DFT results

When tetragonal As4 Cs1 F13 (I-4, No. 82) is calculated with r²SCAN (remark: signs depend on the cell's orientation), the Pockels coefficient (r63) is -12.8 pm/V, the Pockels coefficient (r13) is -12.4 pm/V, the Pockels coefficient (r51) is -7.03 pm/V and the Pockels coefficient (r41) is -1.69 pm/V.
When orthorhombic Ge1 Te2 (Fdd2, No. 43) (under biaxial strain of -1.5% in the (001) plane) is calculated with PBEsol, the energy relative to the unstrained cell is 1.704 meV/atom and the mean in-plane stress, positive in tension is -0.522 GPa.
We ran dielectric-dependent PBE0 on amorphous LaYO3 on monolayer WS2 (remark: a learned potential made the glass; this method failed its lab check) and found that its calculated insulator gap is 5.385 eV.
We ran r2SCAN+D3(BJ) on 2H-WS2 (P63/mmc, No. 194) ([1-100] axis strained uniaxially by -1.5%) (remark: without LO-TO splitting) and found that its highest zone-center phonon is 446 cm⁻¹. As measured, WS2 (P63/mmc) has a highest zone-centre phonon of 438 cm⁻¹ (at 300 K, by infrared reflectance, on a pressed pellet).
When La4GaC (Cmc21) is calculated with r²SCAN, the elastic constant (C44) is 3.3 GPa, the elastic constant (C55) is 27.7 GPa and the elastic constant (C66) is 28.6 GPa.
We ran PET-OMat-S (machine-learned potential) on monoclinic strontium tin telluride (SrSn5Te6) (C2/m, No. 12) and found that its bulk modulus is 36 GPa.
When trigonal ordered Ta0.5Nb1.5GaC (P3m1, No. 156) is calculated with r²SCAN, the resistivity times mean free path along worst axis is 29.8 ×10⁻¹⁶ Ω m².
We ran HSE06 on the (001) face of tetragonal potassium manganese arsenide (KMnAs) (P4/nmm, No. 129) (top layer K, then As, from the bulk band edges) (remark: The ionisation energy lies outside the usual range, so it may be wrong) and found that its surface electron affinity is -0.08 eV.
When WMo2Cr (P4mm) is calculated with r²SCAN, the nearest neighbours (W–Cr) is 2.64 Å, the nearest neighbours (Mo–Cr) is 2.65 Å and the nearest neighbours (Mo–Mo) is 2.70 Å.
When monoclinic C15H22O2 (C2, No. 5) is calculated with r2SCAN+rVV10, the nearest neighbours (C–H) is 1.09 Å, the nearest neighbours (C–O) is 1.23 Å and the nearest neighbours (C–C) is 1.35 Å.
When triclinic Al10 O44 Si15 (P1, No. 1) is calculated with HSE06, the volume is 15.3 Å³ per atom.
We ran r²SCAN on ScAlN2 (Pmc21) and found that its refractive indices for light polarised (along a) is 2.318, its refractive indices for light polarised (along b) is 2.278 and its refractive indices for light polarised (along c) is 2.360.
When BaInBi4 (F-43m) is calculated with r2SCAN+rVV10, the states at the Fermi level is 0.41 per eV per atom.
When orthorhombic C5H9N2O8Yb (C2221, No. 20) is calculated with r2SCAN+rVV10, the mean Bader basin volume (N) is 17.3 Å³, the mean Bader basin volume (H) is 4.5 Å³, the mean Bader basin volume (Yb) is 11.8 Å³, the mean Bader basin volume (C) is 6.4 Å³ and the mean Bader basin volume (O) is 15.1 Å³.
We ran r²SCAN on Ti2Rh (Cmcm) and found that its states at the Fermi level is 0.77 per eV per atom.
When tetragonal lithium bismuth oxide (LiBiO2) (P4/nmm, No. 129) is calculated with r2SCAN+rVV10, the energy above hull is 61 meV/atom, the cohesive energy is 4.04 eV/atom, the density is 7.50 g/cm³ and the formation energy with spin-orbit coupling is -1.482 eV/atom.
We ran r²SCAN on Ba3Ag2In9 (Immm) and found that its elastic constant (C44) is 32.3 GPa, its elastic constant (C55) is 20.4 GPa and its elastic constant (C66) is 37.2 GPa.
When a cubic tetrairon nitride (110)/cubic Cu3VS4 (110) Schottky contact is calculated with r2SCAN+rVV10 with HSE06 band edges (remark: this method failed a lab check: a barrier's change between two metals on one substrate), the electron barrier is 0.51 eV and the hole barrier is 1.49 eV.
We ran r²SCAN on hexagonal BaAgSn intermetallic (P63/mmc, No. 194) and found that its nearest neighbours (Ag–Sn) is 2.76 Å and its nearest neighbours (Ba–Ag) is 3.72 Å.
When rhombohedral francium americium bromide (FrAmBr6) (R-3m, No. 166) is calculated with HSE06, the calculated least direct gap is 0.82 eV.
When the N_i defect in trigonal Ge4 O9 Sr1 (P321, No. 150) is calculated with r²SCAN, the change of the cell's net moment with one N atom added is 1 μB.
When MgFeV(P2O7)2 (P1) is calculated with r2SCAN+U, the electrons per atom (filled shells, Fe 3d) is 5.6, the band centre from the valence band top (filled shells, Fe 3d) is -7.33 eV, the electrons per atom (filled shells, V 3d) is 3.0, the band centre from the valence band top (filled shells, V 3d) is -2.12 eV, the electrons per atom (filled shells, P 3p) is 1.1 and the band centre from the valence band top (filled shells, P 3p) is -6.90 eV.
When tetragonal ordered BeTe0.4375Se0.0625S0.5 (I-4, No. 82) is calculated with r2SCANh, the calculated band gap is 3.16 eV.
We ran r2SCAN+rVV10 on orthorhombic Ho1 I1 Te1 (Pmmn, No. 59) and found that its electron effective mass is 0.68 electron masses.
When monoclinic barium neptunium chloride (Ba2NpCl8) (C2/m, No. 12) is calculated with r2SCAN+rVV10, the magnetisation is 0.12 T.
We ran HSE06 on monoclinic Au1 Br2 Cs4 I1 (P2/m, No. 10) and found that its calculated least direct gap is 4.01 eV, its calculated band gap with spin-orbit coupling is 3.87 eV and its calculated least direct gap with spin-orbit coupling is 3.95 eV.
We ran PBEsol on orthorhombic uranium ruthenium boride (URuB4) (Cmmm, No. 65) and found that its density of states within about 0.4 eV of the Fermi level is 0.927 states/eV per atom.
We ran r²SCAN on cubic copper oxide (Cu2O) (Pn-3m, No. 224) and found that its static dielectric constant is 9.2. When it is measured, the static permittivity is 7.6.
We ran r²SCAN on the (010) surface of Ca2SnSe4 (Pbam) (17.5 Å film) and found that its surface energy is 0.63 J/m².
We ran r²SCAN on tetragonal TiRhIrIn intermetallic (I-4m2, No. 119) and found that its field gradient Vzz (In) is 0.00 ×10²¹ V/m².
We ran N12 on rhombohedral K3 Se1 Ta1 Te3 (R3m, No. 160) (remark: doubtful: it includes the strain energy of another functional's geometry) and found that its formation energy is -0.75 eV per atom.
When tetragonal yttrium iridium platinum silicide (Y2Ir3PtSi4) (P-4m2, No. 115) is calculated with r²SCAN, the permittivity at 633 nm (ε1) is -4.0 and the permittivity at 633 nm (ε2) is 17.